Calculated properties

Ti3Ru2Cu in P4/mmm, tetragonal, +2.4% uniaxial strain parallel to [001] by DFT-r2SCAN -> a 3.047 Å, lattice constant c 9.419 Å, calculated density 7.772 g/cc, mean nearest-neighbour (NN) spacing 2.657 Å, distance from titanium to the closest atom in its first coordination shell 2.648 Å, d_max from Ti to its first coordination shell 2.682 Å
Au2CuGa4 in C2/m, monoclinic, at p = 1 GPa by DFT-PBEsol -> a 12.13 Å, b lattice parameter 3.791 Å, mean nearest-neighbour (NN) spacing 2.509 Å, mean distance between the Ga site and its first-shell neighbors 2.804 Å
1T-silicon ditelluride, Al atom occupying a Si lattice site, with 11.1% aluminum by r²SCAN+D3(BJ) -> a 3.774 Å, lattice constant c 6.765 Å, average distance from the impurity site to the 6 nearest atoms 2.759 Å, relative change in volume per atom 0.000 %
Ga3BN2P2 in P3m1 by DFT-r2SCAN -> a 3.341 Å, lattice constant c 11.27 Å
HgZn2CdSSe3 in Cm, monoclinic, (001) biaxial strain, ε = -1.5% by DFT-HSE06 -> a 13.55 Å, b lattice parameter 4.054 Å, lattice constant c 7.299 Å, calculated density 5.972 g/cc, mean nearest-neighbour (NN) spacing 2.461 Å, distance from zinc to the closest atom in its first coordination shell 2.391 Å
Ge2Sn3ZnO6 in P4mm, tetragonal by r²SCAN+rVV10 -> a 3.738 Å, lattice constant c 13.46 Å, calculated density 5.849 g/cc, mean nearest-neighbour (NN) spacing 2.090 Å, distance from germanium to the closest atom in its first coordination shell 2.091 Å, d_max from Ge to its first coordination shell 2.099 Å
C2H5N11O2 in P-1, at 3 GPa by HSE06+D3 -> a 6.807 Å, b lattice parameter 7.014 Å, lattice constant c 8.425 Å, calculated density 1.945 g/cc, mean nearest-neighbour (NN) spacing 1.188 Å, distance from nitrogen to the closest atom in its first coordination shell 1.027 Å [observed: C2H5N11O2 (P-1): a = 7.108, b = 7.304, c = 8.78 Å (single crystal, 153 K, single-crystal X-ray diffraction, on the paper's own axes)]
Ta5Sn in Cmmm by DFT-r2SCAN -> a 4.614 Å, b lattice parameter 13.73 Å, lattice constant c 3.494 Å, calculated density 15.36 g/cc, mean nearest-neighbour (NN) spacing 2.847 Å
HfPt2Se3Te3 in Cm, monoclinic, S atom occupying a Te lattice site (site 3 of 3), 1 of 12 replaced by r²SCAN+D3(BJ) -> a 19.14 Å, b lattice parameter 3.835 Å, lattice constant c 6.165 Å, average distance from the impurity site to the 3 nearest atoms 2.414 Å, relative change in volume per atom -1.021 %
MgHgTe2 in Pmn2_1, orthorhombic, -1.5% uniaxial strain parallel to [010] by DFT-HSE06 -> a 4.618 Å, b lattice parameter 9.041 Å, lattice constant c 6.575 Å, calculated density 5.807 g/cc, mean nearest-neighbour (NN) spacing 2.800 Å, distance from mercury to the closest atom in its first coordination shell 2.829 Å
C12H12S4 in P21/c by r²SCAN+D3(BJ) -> a 6.280 Å, b lattice parameter 14.01 Å, lattice constant c 12.79 Å, calculated density 1.684 g/cc, mean nearest-neighbour (NN) spacing 1.238 Å, lattice parameter β (conventional cell) 94.28 degrees
Hf3ZrSb2As2 in P-3m1, trigonal by DFT-r2SCAN -> a 3.907 Å, lattice constant c 26.38 Å, calculated density 9.715 g/cc, mean nearest-neighbour (NN) spacing 2.727 Å, distance from antimony to the closest atom in its first coordination shell 2.926 Å, d_max from Sb to its first coordination shell 2.962 Å
Sr2Nb2O7 in Cmc21 by PBE0 -> a 3.942 Å, b lattice parameter 27.013 Å, lattice constant c 5.726 Å [observed: a = 3.933, b = 26.726, c = 5.683 Å (diffraction, on the paper's own axes)]
ruthenium tetroxide in C2/c, monoclinic, (001) biaxial strain, ε = +1% by HSE06+D3 -> a 9.497 Å, b lattice parameter 4.562 Å, lattice constant c 8.601 Å, calculated density 3.296 g/cc, mean nearest-neighbour (NN) spacing 1.670 Å, distance from oxygen to the closest atom in its first coordination shell 1.670 Å [observed: unstrained RuO4 (monoclinic, C2/c): density = 3.29 g/cm³ (298 K)]
potassium disilicate in Cc, monoclinic by rev-vdW-DF2 -> a 16.337 Å, b lattice parameter 11.296 Å, lattice constant c 9.951 Å, unit cell parameter beta 115.86 degrees
NbPtAl2 in P4/mmm, tetragonal, -0.75% uniaxial strain parallel to [001] by DFT-r2SCAN -> a 2.930 Å, lattice constant c 7.233 Å, calculated density 9.142 g/cc, mean nearest-neighbour (NN) spacing 2.695 Å, distance from niobium to the closest atom in its first coordination shell 2.871 Å, d_max from Nb to its first coordination shell 2.930 Å
AlSCl in P2_1/m, monoclinic, Hg atom occupying an Al lattice site, 1 of 8 replaced by r²SCAN+D3(BJ) -> a 5.342 Å, b lattice parameter 3.675 Å, lattice constant c 7.469 Å, average distance from the impurity site to the 4 nearest atoms 2.627 Å, relative change in volume per atom 1.143 %
perfluoropentacene in P2_1/c, monoclinic, (010) biaxial strain, ε = -2% by HSE06+D3 -> a 15.10 Å, b lattice parameter 4.674 Å, lattice constant c 11.36 Å, calculated density 2.196 g/cc, mean nearest-neighbour (NN) spacing 1.345 Å, distance from fluorine to the closest atom in its first coordination shell 1.325 Å [observed: C22F14 (P21/c): a = 15.51, b = 4.49, c = 11.449 Å (single crystal, single-crystal diffraction, on the paper's own axes)]
TiPtTe4 in P-3m1, trigonal, Al atom occupying a Pt lattice site, 1 of 4 replaced by r²SCAN+D3(BJ) -> a 3.909 Å, lattice constant c 12.12 Å, average distance from the impurity site to the 6 nearest atoms 2.731 Å, relative change in volume per atom 0.906 %
SrCaZrVO6 in F-43m, cubic by DFT-r2SCAN -> a 7.941 Å, calculated density 4.853 g/cc, mean nearest-neighbour (NN) spacing 2.104 Å
GaBP2 in P-4m2 by DFT-PBEsol -> a 3.472 Å, lattice constant c 5.132 Å, calculated density 3.824 g/cc, mean nearest-neighbour (NN) spacing 2.103 Å, distance from phosphorus to the closest atom in its first coordination shell 2.041 Å, d_max from P to its first coordination shell 2.290 Å
TaW4 in I4/m, tetragonal by DFT-r2SCAN -> a 7.139 Å, lattice constant c 3.189 Å, calculated density 18.73 g/cc, mean nearest-neighbour (NN) spacing 2.753 Å
C8H8ClNO6 in P-1, at 4 GPa by HSE06+D3 -> a 4.627 Å, b lattice parameter 7.967 Å, lattice constant c 11.67 Å, calculated density 2.022 g/cc, mean nearest-neighbour (NN) spacing 1.162 Å, distance from hydrogen to the closest atom in its first coordination shell 0.988 Å
B1 gadolinium nitride by DFT-PBEsol -> a 4.925 Å [observed: a = 4.98 Å]
ScGaN2 in P2/m, monoclinic, (100) biaxial strain, ε = -1.2% by DFT-HSE06 -> a 5.357 Å, b lattice parameter 3.054 Å, lattice constant c 7.481 Å, calculated density 5.809 g/cc, mean nearest-neighbour (NN) spacing 2.120 Å, distance from gallium to the closest atom in its first coordination shell 2.088 Å
rock-salt GaN in Fm-3m by DFT-HSE06 -> a 4.209 Å, calculated density 7.458 g/cc, mean nearest-neighbour (NN) spacing 2.105 Å, distance from gallium to the closest atom in its first coordination shell 2.105 Å, d_max from Ga to its first coordination shell 2.105 Å [observed: GaN (P63mc): density = 6.1 g/cm³ (298 K)]
KNa2BiBr6 in R3, rhombohedral, (0001) biaxial strain, ε = -0.8% by DFT-HSE06 -> a 7.565 Å, lattice constant c 20.85 Å, calculated density 3.729 g/cc, mean nearest-neighbour (NN) spacing 2.926 Å, distance from bismuth to the closest atom in its first coordination shell 2.845 Å, d_max from Bi to its first coordination shell 2.910 Å
MgZn3O4 in P-4m2, tetragonal by DFT-r2SCAN -> a 3.232 Å, lattice constant c 9.066 Å, calculated density 4.988 g/cc, mean nearest-neighbour (NN) spacing 1.971 Å, distance from oxygen to the closest atom in its first coordination shell 1.961 Å, d_max from O to its first coordination shell 1.981 Å
UPTe in I4/mmm, tetragonal, As atom occupying a P lattice site, 1 of 10 replaced by DFT-PBEsol -> a 4.025 Å, lattice constant c 16.52 Å, average distance from the impurity site to the 8 nearest atoms 2.824 Å, relative change in volume per atom 0.642 %
IrAgCu2 in P4/mmm, tetragonal, at p = 5 GPa by DFT-r2SCAN -> a 2.707 Å, lattice constant c 7.251 Å, calculated density 13.35 g/cc, mean nearest-neighbour (NN) spacing 2.612 Å, distance from copper to the closest atom in its first coordination shell 2.586 Å, d_max from Cu to its first coordination shell 2.707 Å
MgNiSi3 in C2/m, monoclinic by DFT-PBEsol -> a 3.743 Å, b lattice parameter 21.26 Å, lattice constant c 3.811 Å
tolbachite (copper(II) chloride) by r²SCAN+D4 -> a 6.840 Å, b lattice parameter 3.290 Å, lattice constant c 6.619 Å, unit cell parameter beta 119.39 degrees [observed: a = 6.799, b = 3.294, c = 6.772 Å (monoclinic layered, 2.55 K, neutron powder diffraction, on the paper's own axes)]